Computed values

## Mg2TiSnO6 [#146]
DFT (PBEsol) results
mean electronic relative permittivity: 4.393
mean linear thermal expansion coefficient at 300 K: 7.886 10⁻⁶/K
mean Grüneisen parameter at 300 K: 1.293
heat capacity at constant pressure at 300 K: 189.2 J/(mol K)
entropy at 298.15 K: 161.2 J/(mol K)
long-wavelength refractive index (mean over directions): 2.096

## CdSnF6 [#148]
PET-OMAD-S (machine-learned potential) results
lowest optical phonon at the zone centre (negative if imaginary): 93.16 cm⁻¹
mean linear thermal expansion coefficient at 300 K: 43.38 10⁻⁶/K
mean Grüneisen parameter at 300 K: 0.664
heat capacity at constant pressure at 300 K: 175.52 J/(mol K)
entropy at 298.15 K: 229.28 J/(mol K)

## TiMo2 [I4/mmm]
PET-OMAD-S (machine-learned potential) results
entropy at 298.15 K: 83.31 J/(mol K)

## α-Ga
DFT (PBEsol) results
mean linear thermal expansion coefficient at 300 K: 18.99 10⁻⁶/K
mean Grüneisen parameter at 300 K: 1.654
heat capacity at constant pressure at 300 K: 24.84 J/(mol K)
entropy at 298.15 K: 40.72 J/(mol K)
measured: linear thermal expansion coefficient = 18.3 10⁻⁶/K (solid, below melting point), Grüneisen parameter = 1.45 (orthorhombic, 293 K), heat capacity = 26 J/(mol K) (orthorhombic, 273 to 297 K), standard entropy = 41.09 J/(mol K) (298 K)

## TiCuSn [#186], element: Sn
PBEsol, harmonic results
ratio of the lowest phonon gap's upper edge to its lower (1 if there is no gap) by PBEsol: 1.11
zero-point energy by PBEsol: 30.0 meV per atom
vibrational entropy at 298 K by PBEsol: 103.2 J/(mol K)
harmonic heat capacity at 298 K by PBEsol: 70.8 J/(mol K)
mean frequency of Sn's vibrations by PBEsol: 140 cm⁻¹
root-mean-square displacement of Sn along one axis at 298 K by PBEsol: 0.080 Å

## KBe2Sb2 [#139]
PET-MAD, harmonic, at constant volume, on a structure that the potential relaxed and DFT didn't results
harmonic heat capacity at 298 K by a learned potential: 112.5 J/(mol K)

## HfZr2S [#187]
PBEsol, quasi-harmonic to first order, at constant pressure results
heat capacity at constant pressure at 300 K by PBEsol: 95.6 J/(mol K)

## LiCo2Ge [#225]
PBEsol, harmonic results
ratio of the lowest phonon gap's upper edge to its lower (1 if there is no gap) by PBEsol: 1.76
zero-point energy by PBEsol: 51.9 meV per atom
vibrational entropy at 298 K by PBEsol: 91.2 J/(mol K)

## zircon-type YPO4
PET-OMAD-S (machine-learned potential) results
lowest optical phonon at the zone centre (negative if imaginary): 109.4 cm⁻¹
mean linear thermal expansion coefficient at 300 K: 4.664 10⁻⁶/K
thermal expansion coefficient across the c axis at 300 K: 4.239 10⁻⁶/K
thermal expansion coefficient along the c axis at 300 K: 5.514 10⁻⁶/K
mean Grüneisen parameter at 300 K: 0.825
heat capacity at constant pressure at 300 K: 101.22 J/(mol K)
measured: linear thermal expansion coefficient = 6.2 10⁻⁶/K (zircon, 293 to 1273 K, dilatometer), linear thermal expansion coefficient = 5.9 10⁻⁶/K (zircon, along c, 293 to 793 K, high-temperature XRD), heat capacity = 99.24 J/(mol K) (298.15 K, experimental value quoted from Gavrichev et al. 2010)

## monoclinic YNbO4
DFT (PBEsol) results
mean linear thermal expansion coefficient at 300 K: 8.098 10⁻⁶/K
mean Grüneisen parameter at 300 K: 1.423
heat capacity at constant pressure at 300 K: 115.14 J/(mol K)
entropy at 298.15 K: 111.30 J/(mol K)

## WSi [P-6m2]
DFT (PBEsol) results
lowest optical phonon at the zone centre (negative if imaginary): 329.8 cm⁻¹
mean linear thermal expansion coefficient at 300 K: 4.380 10⁻⁶/K
thermal expansion coefficient across the c axis at 300 K: 0.918 10⁻⁶/K
thermal expansion coefficient along the c axis at 300 K: 11.31 10⁻⁶/K
mean Grüneisen parameter at 300 K: 1.197
heat capacity at constant pressure at 300 K: 43.90 J/(mol K)

## CdZn2S3 [#156]
DFT (PBEsol) results
lowest optical phonon at the zone centre (negative if imaginary): 43.17 cm⁻¹
mean linear thermal expansion coefficient at 300 K: 5.388 10⁻⁶/K
thermal expansion coefficient across the c axis at 300 K: 6.228 10⁻⁶/K
thermal expansion coefficient along the c axis at 300 K: 3.709 10⁻⁶/K
mean Grüneisen parameter at 300 K: 0.637
heat capacity at constant pressure at 300 K: 136.98 J/(mol K)

## PdPtHfS6 [#156]
r2SCAN+rVV10, harmonic results
ratio of the lowest phonon gap's upper edge to its lower (1 if there is no gap) by r2SCAN: 1
zero-point energy by r2SCAN: 44.3 meV per atom
vibrational entropy at 298 K by r2SCAN: 234.0 J/(mol K)

## NaYO2 [R-3m]
DFT (PBEsol) results
lowest optical phonon at the zone centre (negative if imaginary): 132.7 cm⁻¹
mean linear thermal expansion coefficient at 300 K: 14.58 10⁻⁶/K
thermal expansion coefficient across the c axis at 300 K: 10.15 10⁻⁶/K
thermal expansion coefficient along the c axis at 300 K: 23.43 10⁻⁶/K
mean Grüneisen parameter at 300 K: 1.418
heat capacity at constant pressure at 300 K: 86.16 J/(mol K)

## Nb3Mo3BeSn2 [#189], element: Sn
a learned potential, harmonic, on a structure that the potential relaxed and DFT didn't results
ratio of the lowest phonon gap's upper edge to its lower (1 if there is no gap) by a learned potential: 2.25
zero-point energy by a learned potential: 40.6 meV per atom
vibrational entropy at 298 K by a learned potential: 261.0 J/(mol K)
mean frequency of Sn's vibrations by a learned potential: 161 cm⁻¹
root-mean-square displacement of Sn along one axis at 298 K by a learned potential: 0.065 Å

## ordered Hf0.25Ti0.75B2 [#191]
DFT (PBEsol) results
mean linear thermal expansion coefficient at 300 K: 4.739 10⁻⁶/K
mean Grüneisen parameter at 300 K: 1.310
heat capacity at constant pressure at 300 K: 45.24 J/(mol K)
entropy at 298.15 K: 31.23 J/(mol K)

## GaCrF6 [#148]
harmonic phonons (r2SCAN+U, with PBE+U's Born charges) results
vibrational entropy at 298 K by r2SCAN+U: 160.8 J/(mol K)
lowest phonon among the waves that double the cell (negative if imaginary) by r2SCAN+U: 92 cm⁻¹
ratio of the lowest phonon gap's upper edge to its lower (1 if there is no gap) by r2SCAN+U: 1.05
highest phonon at Γ without the LO shift by r2SCAN+U: 657 cm⁻¹
most imaginary phonon (negative, or 0 if there is none) by r2SCAN+U: 0 cm⁻¹
lowest optical phonon at Γ (negative if imaginary) by r2SCAN+U: 149 cm⁻¹

## AcRhH3 [Pm-3m]
PBEsol, harmonic, at constant volume results
harmonic heat capacity at 298 K by PBEsol: 75.5 J/(mol K)

## LaF3 [P63/m]
PET-MAD, harmonic, at constant volume, on a structure that the potential relaxed and DFT didn't results
harmonic heat capacity at 298 K by a learned potential: 89.2 J/(mol K)
measured: LaF3 (hexagonal, P-3c1): heat capacity = 99.6 J/(mol K)

## As2PoTe2 [#12]
PET-MAD, harmonic (on a structure that the potential relaxed and DFT didn't) results
ratio of the lowest phonon gap's upper edge to its lower (1 if there is no gap) by a learned potential: 1
zero-point energy by a learned potential: 18.7 meV per atom
vibrational entropy at 298 K by a learned potential: 236.0 J/(mol K)
harmonic heat capacity at 298 K by a learned potential: 121.5 J/(mol K)

## Nb2FeRuSb2 [#115]
DFT (PBEsol) results
mean linear thermal expansion coefficient at 300 K: 6.250 10⁻⁶/K
mean Grüneisen parameter at 300 K: 1.632
heat capacity at constant pressure at 300 K: 139.68 J/(mol K)
entropy at 298.15 K: 175.14 J/(mol K)

## Cs2SiF6 [Fm-3m], temperature: 300
self-consistent phonons (a learned potential corrected by r2SCAN, on DFT's structure as the potential relaxed it when warm) results
lowest static frequency in the superlattice at 300 K by SCPH in a potential corrected to r2SCAN: 24 cm⁻¹
static frequency of the softest mode that doubles the cell at 300 K by SCPH in a potential corrected to r2SCAN: 32 cm⁻¹
static frequency of the lowest optical mode at Γ at 300 K by SCPH in a potential corrected to r2SCAN: 62 cm⁻¹
anharmonicity σ at 300 K by SCPH in a potential corrected to r2SCAN: 0.25
vibrational free energy at 300 K by SCPH in a potential corrected to r2SCAN: 6.2 meV per atom
vibrational entropy at 300 K by SCPH in a potential corrected to r2SCAN: 260.1 J/(mol K)

## rock-salt TiN [Fm-3m], double counting: fixed, kelvin: 600
PBEsol+DMFT at 600 K with a fixed double counting, paramagnetic results
paramagnet's gap by DMFT: 0.0 eV
mass enhancement by DMFT: 1.2
electronic heat capacity coefficient γ by DMFT, per formula unit: 2.3 mJ/(mol K²)
paramagnet's largest lasting local moment along one axis by DMFT: 0.1 μB
largest instantaneous local moment along one axis by DMFT: 1.44 μB
measured: TiN (B1, Fm-3m): Sommerfeld coefficient = 3.3 mJ/(mol K²) (low-temperature specific heat); TiN (rock-salt (B1), Fm-3m): band gap = 0 eV (a metal, no gap)

## KMgBO3 [#198]
r2SCAN, quasi-harmonic to first order, at constant pressure, with the electrons' part, if any results
heat capacity at constant pressure at 300 K by r2SCAN: 106.2 J/(mol K)